DFT results

rVV10 run on CrAlSe3 (space group Cmc21) finished: effective mass of electrons = 0.76 m_0
r2SCAN+U run on ZnMoO4 (zinc molybdenum oxide) (space group #12) finished: ΔEf = -1.9 eV/atom [observed: ZnMoO4 (P-1): formation enthalpy = -1139.7 kJ/mol]
r2SCAN+rVV10 run on PtInS4 (platinum indium sulfide) (space group #143) finished: net magnetization = 0.0 μB/atom
r2SCAN + SOC run on SrNbVO6 (space group P3), electrons (remark: The electrons are so heavy that they may hop rather than move in bands, which the calculation assumes) finished: S at carrier concentration 1e+18 cm⁻³ and T = 900 K = -894 μV/K, S at carrier concentration 1e+19 cm⁻³ and T = 900 K = -695 μV/K, S at carrier concentration 1e+20 cm⁻³ and T = 900 K = -497 μV/K, S at carrier concentration 1e+21 cm⁻³ and T = 900 K = -298 μV/K
r2SCAN run on TiCu4Au intermetallic (space group #216) finished: ΔEf = -0.2 eV/atom
r2SCAN+rVV10 with HSE06 band edges run on HfS2 (hafnium sulfide) (space group #166), sulfur-site vacancy, site 6c at 0 0 0.21 (remark: further charges may be stable) finished: ZPL energy for hole capture by the +1 charge state = 1.46 eV, lattice reorganization energy λ (h⁺ capture, initial q = +1) = 0.20 eV, free-to-bound emission peak (radiative hole capture, initial q = +1) = 1.25 eV, emission FWHM at 300 K for hole capture in charge state +1 = 0.24 eV
r2SCAN+rVV10 run on Tl3NpCl6 (thallium neptunium chloride) (space group #14) finished: μ_0M_s = 0.15 T
r2SCAN run on CaCo2Si (calcium cobalt silicide) (space group #166) finished: lightness in the CIE L*a*b* color space = 74, a* (CIELAB colour) = 4, CIELAB b* = 2, colour coordinate C* (CIELAB) = 5
PBEsol run on AgCuHgGeTe4 (space group P1) finished: D_calc = 6.677 g/cm3, average nearest-neighbor distance = 2.606 Å, unit-cell edge length a = 7.506 Å, lattice parameter b = 7.546 Å, unit cell dimension c = 13.94 Å
r2SCAN run on HfTiW intermetallic (space group #74) finished: total DOS at the Fermi energy calculated with SOC = 1.47 per eV per atom, cohesive energy including spin-orbit coupling = 6.07 eV/atom
r2SCAN+rVV10 run on amorphous GaGeSeS (atomic ratio Ga:Ge:Se:S = 23:10:54:13) (remark: a learned potential made the glass; its conductivities tend to be high) finished: Cahill-Pohl minimum thermal conductivity at 300 K = 0.35 W/mK, Cahill–Pohl κ_min in the high-temperature limit = 0.36 W/mK, longitudinal sound velocity vl = 2.78 km/s, vT = 1.57 km/s
r2SCAN run on Au5Zn3 intermetallic (space group #71) finished: imaginary part of the interband dielectric function at 0.5 eV = 97, imaginary part of the interband dielectric function at 0.75 eV = 38, imaginary part of the interband dielectric function at 1 eV = 19, imaginary part of the interband dielectric function at 1.25 eV = 11, imaginary part of the interband dielectric function at 1.5 eV = 6.5, imaginary part of the interband dielectric function at 2 eV = 8.0
r2SCAN run on Y2ZnO4 (space group C2/m) finished: stiffness matrix element C46 = -13.0 GPa
r2SCAN+rVV10 run on CuTa2S4 (copper tantalum sulfide) (space group #156) finished: V/N = 18 Å³/atom
r2SCAN run on CrNiPt (space group Imm2) finished: magnitude of the Ni quadrupole coupling constant = 4.91 MHz, highest pure quadrupole resonance frequency of nickel = 2.74 MHz
r2SCAN+U run on spinel Cu2GeO4 (space group #141) finished: D_calc = 6.10 g/cm3, energy relative to the most stable decomposition products = 56 meV/atom
optB86b-vdW run on SrNH (space group #62) finished: D_calc = 4.15 g/cm3, energy relative to the most stable decomposition products = -106 meV/atom
HSEsol run on Cd3ZnO4 (cadmium zinc oxide) (space group #31) finished: theoretical E_gap = 1.2 eV [observed: Cd3ZnO4 (alloy, Fm-3m): optical gap = 2.8 eV]
r2SCAN+rVV10 with HSE06 band edges run on film of I4/mmm CaO2 (001) on R-3m NaTmS2 (0001) (remark: 4f levels left out) finished: Ev(CaO2) - Ev(NaTmS2) = -2.32 eV
r2SCAN run on SrLa2TiO6 (strontium lanthanum titanium oxide) (space group #148) (remark: doubtful) finished: effective mass of electrons = 2.00 m_0
r2SCAN+U+rVV10 run on KCo2Cl6 (space group C2/c) finished: ΔEf = -1.1 eV/atom
r2SCAN with HSE06's shift run on amorphous GeSbSe (atomic ratio Ge:Sb:Se = 35:34:31) (remark: a learned potential made the glass) finished: index of refraction at 1550 nm = 4.620
r2SCAN+D4 run on rhombohedral WS2 finished: interlayer sliding barrier = 1.49 meV/Å², interlayer sliding barrier (at the harder gap if there are two) = 1.49 meV/Å²
HSE06 run on SrCr2(P2O7)2 (space group P-1) finished: theoretical E_gap = 4.6 eV
r2SCAN+U run on MgCo2V2O8 (space group C2/m) finished: net magnetization = 0.0 μB/atom
r2SCAN run on CsHoCoSe3 (cesium holmium cobalt selenide) (space group #63) finished: Neel point ignoring 4f magnetism = 78 K, mean-field ordering temperature excluding 4f moments = 172 K, Curie–Weiss temperature excluding 4f moments = -181 K, width of the magnon spectrum = 33 meV, max. magnon speed = 20 km/s
r2SCAN run on KMnIrAs2 (potassium manganese iridium arsenide) (space group #119) finished: net magnetization = 0.0 μB/atom
r2SCAN run on Sc2Ti4Si3N3 (space group C2/c) finished: Sc 3d contribution to N(EF) in states per eV per Sc atom = 0.57, Ti 3d contribution to N(EF) in states per eV per Ti atom = 0.78, Si 3p contribution to N(EF) in states per eV per Si atom = 0.18, N 2p contribution to N(EF) in states per eV per N atom = 0.052
r2SCAN run on CrB-type ZrAl (space group Cmcm), (010) surface, ending in Zr over Al finished: isotropic part of the surface stress tensor (positive for tension) = 0.3 N/m
SevenNet-l3i5 (machine-learned potential) run on ScRhGe (scandium rhodium germanide) (space group #189), -0.8% uniaxial strain along [11-20] finished: E(ε) − E(0) = 0.384 meV/atom, uniaxial stress (+ tensile, − compressive) = -0.921 GPa
r2SCAN run on LaScNi2P2 (lanthanum scandium nickel phosphide) (space group #164) finished: ΔEf = -1.3 eV/atom
r2SCAN + SOC run on Ni2Rh3Ir intermetallic (space group #123) finished: m_orb(Ni) for M ∥ c = 0.065 μB, m_orb(Ni) for M ∥ a = 0.047 μB